Simulation summary

compound; symmetry; theory; average volume per atom [Å^3/atom]; observed
GeS; Cmcm, orthorhombic; PBE; 21.3; GeS (Pnma): volume 20.48 Å³/atom (diffraction)